[r²SCAN+rVV10] Li₆HgI₈ (Fm3̄m): electron DOS effective mass = 0.30 m₀, effective density of states at the conduction band edge at 300 K = 4.1e+18 cm⁻³, E_CB2 − E_CB1 = 3.25 eV, hole effective mass = 1.4 m₀, hole DOS mass m_dh = 4.4 m₀, 300 K effective density of valence-band states N_V = 2.3e+20 cm⁻³
[DFT-r2SCAN] MnRuIrGe (F4̄3m), 99Ru Mössbauer parameters: Ru-site field-gradient asymmetry parameter = 0.00
[r²SCAN+U+rVV10] Ca₂FeO₃Br (P4/nmm): in-plane (ab) hole effective mass = 0.95 m₀
[DFT-r2SCAN] MgAuF₆ (R3̄) (remark: without LO-TO splitting): ω_max(Γ) = 574 cm-1
[DFT-r2SCAN] GaAlAsP (R3m), at 600 K: a-axis lattice thermal conductivity = 23 W/m·K, lattice thermal conductivity along the b axis = 23 W/m·K, κ_L,c = 20 W/m·K
[DFT-r2SCAN] chalcopyrite MgSnSb₂: cell volume per atom = 34.8 A^3/atom
[DFT-HSE06] Li2PaTaO6 (P21/c): computed smallest direct gap = 4.89 eV, computed E_g^SOC = 4.74 eV, computed minimum vertical band gap in the presence of SOC = 4.74 eV
[DFT-HSE06] B₂₄As₃P (R3m): computed band-gap energy = 3.35 eV
[DFT-r2SCAN] Mg₆Ag₂Ga (P3̄m1), neutral magnesium vacancy (next to 3 Ag, 1 Ga and 10 Mg), supercell of 36 atoms: electronic density of states near the Fermi level (within about 0.4 eV) = 0.289 states/eV per atom
[HSE06+D3] WMoSe₂S₂ (P6̄m2): cell volume per atom = 17.7 A^3/atom
[MACE-MPA-0 (machine-learned potential)] MgNi₂Al (P4/mmm): cell volume per atom = 13.0 A^3/atom
[DFT-r2SCAN] BaAu₅Si₂ (Immm): density of states at the Fermi level with spin-orbit coupling = 0.30 per eV per atom
[DFT-r2SCAN] (101̄0) YAuIn surface (P6̄2m), terminated by a half layer of YAuIn over In: WF = 3.99 eV
[HSE06 with spin–orbit coupling] interface of Si with Si₀.₇₅Ge₀.₁₅₆₂₅Sn₀.₀₉₃₇₅, pseudomorphic on Si₀.₇₅Ge₀.₁₅₆₂₅Sn₀.₀₉₃₇₅(001): conduction band discontinuity ΔE_c (positive if higher in the second layer) = 0.323 eV, valence band discontinuity ΔE_v (positive if higher in the first layer) = -0.207 eV, computed bandgap of the first layer = 0.708 eV
[r²SCAN+rVV10 shifted to the HSE06 gap] K2ZnSbH (P21/m): computed absorption edge offset above E_g = 0.05 eV, direct absorption edge (α = 10 μm⁻¹) = 2.47 eV, direct absorption coefficient at 589 nm = 0.00 per μm, limiting efficiency of a 0.5-micrometre-thick solar cell based on the direct absorption spectrum = 13.8 %
[DFT-r2SCAN] rhombohedral SmOF: lattice vibrational free energy at 50 K = 52 meV/atom, lattice vibrational free energy at 100 K = 50 meV/atom, lattice vibrational free energy at 200 K = 39 meV/atom, lattice vibrational free energy at 298 K = 20 meV/atom, lattice vibrational free energy at 600 K = -80 meV/atom, lattice vibrational free energy at 1000 K = -269 meV/atom
[DFT-HSE06] BaAg₂SiTe₂S₂ (C2): computed smallest direct gap = 1.52 eV, computed E_g^SOC = 1.51 eV, computed minimum vertical band gap in the presence of SOC = 1.51 eV
[r²SCAN+rVV10] ZrNbTe₄ (C2/m): product of resistivity and electron mean free path along the least favourable axis = 82.7 ×10⁻¹⁶ Ω m²
[r²SCAN with spin–orbit coupling] TiSn₄O₁₀ (P1̄), free holes: absolute Seebeck coefficient S(T = 300 K) at doping level N = 1e+18 cm⁻³ = 550 μV/K, absolute Seebeck coefficient S(T = 300 K) at doping level N = 1e+19 cm⁻³ = 353 μV/K, absolute Seebeck coefficient S(T = 300 K) at doping level N = 1e+20 cm⁻³ = 166 μV/K, absolute Seebeck coefficient S(T = 300 K) at doping level N = 1e+21 cm⁻³ = 55 μV/K
[HSE06 with spin–orbit coupling] BaCuP (P6₃/mmc): undoped Seebeck coefficient at 600 K = 13 μV/K, undoped Seebeck coefficient at 900 K = 12 μV/K
[DFT-r2SCAN] epsilon-Fe₅Al₈, T = 300 K (remark: metallic, and in good metals electrons carry most of the heat; the lattice part leaves out scattering by electrons, so may be too high): phonon thermal conductivity = 2.0 W/m·K, lattice contribution to thermal conductivity in the isotopically pure limit = 2.0 W/m·K, lattice thermal conductivity at a grain size of 100 nm = 1.8 W/m·K, thermal diffusivity of the lattice = 0.72 mm²/s, isochoric heat capacity Cv = 2.76 MJ/(m³ K), heat-capacity-weighted anharmonic phonon linewidth as a percentage of frequency = 3.1
[DFT-HSE06] Mg₂LaTaO₆ (R3̄), +1% [112̄0] uniaxial strain: mean transverse strain ε_trans = -0.269 %
[r²SCAN0] rock-salt CaSe (Fm3̄m): computed band-gap energy = 3.97 eV; vs measured: band gap = 3.85 eV (NaCl structure, 2 K, indirect, X-Gamma)
[DFT (LDA)] epsilon-InSe, +1.5% strain along the [112̄0] axis, no transverse cell relaxation (remark: without LO-TO splitting): ω_max(Γ) = 228 cm-1; vs measured: unstrained InSe (P-6m2): highest zone-centre phonon = 226 cm⁻¹ (Raman scattering)
[DFT-r2SCAN] Fe5Al3 (Im-3m): Fe 3d projected DOS at the Fermi level (states/eV per Fe atom) = 0.99, Al 3p projected DOS at the Fermi level (states/eV per Al atom) = 0.26
[r²SCAN with spin–orbit coupling] Fe₃Rh₃Pd₂ (Immm): orbital magnetic moment of palladium with spins along c = 0.037 μ_B
[DFT-r2SCAN] Al₉Si₂O₁₆(BO₃) (Cm): max. EO coefficient r_ij = 0.54 pm/V, largest product of the cubed refractive index and the Pockels coefficient = 2.40 pm/V, largest electro-optic n³r normalised to the permittivity along the field = 0.33 pm/V
[DFT-r2SCAN] Sc3Co2Cu (P4/mmm): 450 nm reflectance = 45 %, 550 nm reflectance = 43 %, 633 nm reflectance = 44 %, 650 nm reflectance = 44 %
[DFT-r2SCAN] Sm₃WO₆(BO₃) (P6₃), T = 600 K: phonon thermal conductivity = 1.8 W/m·K, lattice contribution to thermal conductivity in the isotopically pure limit = 1.9 W/m·K, lattice thermal conductivity at a grain size of 100 nm = 1.6 W/m·K, thermal diffusivity of the lattice = 0.60 mm²/s, isochoric heat capacity Cv = 2.99 MJ/(m³ K), heat-capacity-weighted anharmonic phonon linewidth as a percentage of frequency = 5.1
[DFT-r2SCAN] Zr₂Zn₂Sn (Cmmm): EPC constant λ = 0.309, electronic mean free path ℓ at 300 K = 5.628 nm
[DFT-r2SCAN] AcAuGa₆ (P4/mmm): bare Drude plasma energy = 4.73 eV, smallest eigenvalue of the unscreened plasma frequency tensor = 3.40 eV, lowest plasmon excitation energy = 13.29 eV, solar absorptance of an opaque sample = 35 %, VLT (10 nm film) = 17 %, hyperbolic bandwidth = 0.00 eV
[DFT-r2SCAN] V3Ru3Rh2 (Pmmm): interband ε_2 averaged over 800–2500 nm = 60